Simulation summary

compound	space group	system	method	remark	result	experiment
gallium arsenide (GaAs)	-	defect pair of an O-on-As substitution and a Be-on-Ga substitution	r2SCAN	-	E$_{b}$ (positive means attraction) for ($\mathrm{Be_{Ga}}$–$\mathrm{O_{As}}$)$^{×}$ from $\mathrm{Be_{Ga}}$′ + $\mathrm{O_{As}}^{•}$ 0.63 eV	-
CsGaAl2Cl8	R-3	-	r2SCAN+rVV10	-	E$_{hull}$ 22 meV/atom; cohesion energy 3.64 eV atom⁻¹; crystallographic density D$_{x}$ 2.59 g/cm^3	-
hafnium zirconium oxide (HfZrO$_{4}$)	Pc	defect pair of a Mg-on-Hf substitution and a La-on-Zr substitution, atomically ordered alloy	PBE0	the host may rearrange around La_Zr–Mg_Hf(+2); the host may rearrange around La_Zr–Mg_Hf(+1)	(1+/2+) double donor level above the valence band 0.83 eV	-
SeO$_{2}$	Pna2$_{1}$	(210) facet	r2SCAN+rVV10	-	specific surface energy 0.36 J/m^2	-
Pb6LaO7Br	Cmcm	-	HSE06	-	theoretical energy band gap 2.69 eV	-
SnO$_{2}$(100) grown on KZnF$_{3}$(110)	-	-	r2SCAN+rVV10 with HSE06 band edges	-	ΔE$_{v}$ (SnO$_{2}$ relative to KZnF$_{3}$) 1.26 eV; ΔE$_{c}$ (SnO$_{2}$ relative to KZnF$_{3}$) -2.27 eV	-
AlIn$_{2}$N$_{2}$As	P3m1	-	r2SCAN	-	mean atomic volume 17.5 Å^3/atom	-
titanium selenide (Ti$_{3}$Se$_{4}$)	C2/m	-	HSE06	-	theoretical energy band gap 0.29 eV	band gap = 0 eV (metallic, no gap)